Calculated properties

## antifluorite Mg2Sn, structure relaxed at the r²SCAN level
HSE06, changed by as much as spin-orbit coupling changes the semilocal one results
calculated electronic band gap: 0.04 eV
measured: band gap 0.33 eV (0 K, indirect)

## Sc2Mg3Co3 [P21/m]
r2SCAN meta-GGA results
calculated electronic band gap: 0.00 eV

## high-BaSi2O5
HSE06 hybrid DFT results
calculated electronic band gap: 6.57 eV

## InGaAlPAs2 [Cm]
HSEsol results
calculated electronic band gap: 1.71 eV

## SrHfV2O8 [C2/m], -1.5% [001] uniaxial strain
HSE06 hybrid DFT results
calculated electronic band gap: 4.61 eV

## Xe [Im-3m], pressure: 2 GPa
optB86b-vdW results
calculated electronic band gap: 6.31 eV
measured: Xe (Fm-3m) at ambient pressure: band gap 9.28 eV (experimental value quoted from Haensel et al.)

## NdSBr [P4/nmm]
HSE06+SOC results
calculated electronic band gap: 1.53 eV

## TaFeP [Pnma]
HSE06 hybrid DFT results
calculated electronic band gap: 0.00 eV

## Rb2LaPaTe4 [P2/m]
HSE06 hybrid DFT results
calculated electronic band gap: 0.00 eV

## Sr2MgZrS5 [Cmc21]
r2SCAN meta-GGA results
calculated electronic band gap: 1.56 eV

## Cs2YbCl4 [I4/mmm]
r2SCAN+rVV10 results
calculated electronic band gap: 0.70 eV

## Nb4Rh [R-3m], (11-20) surface, 9.1 Å film
r2SCAN meta-GGA results
calculated electronic band gap: 0.00 eV

## ordered Ba0.5Sr0.5RuO3 [Imm2], uniaxial ε_[001] = +1.5%, ε⊥ = 0
DFT (PBEsol) results
calculated electronic band gap: 0.00 eV

## AgIn3Sb2Te2 [P-4m2]
r2SCAN0 results
calculated electronic band gap: 1.29 eV

## ordered BaN3I0.5Br0.5 [Pm]
HSE06 hybrid DFT results
calculated electronic band gap: 4.58 eV

## Ba2SnTcO6 [P4/mmm]
HSE06 hybrid DFT results
calculated electronic band gap: 1.73 eV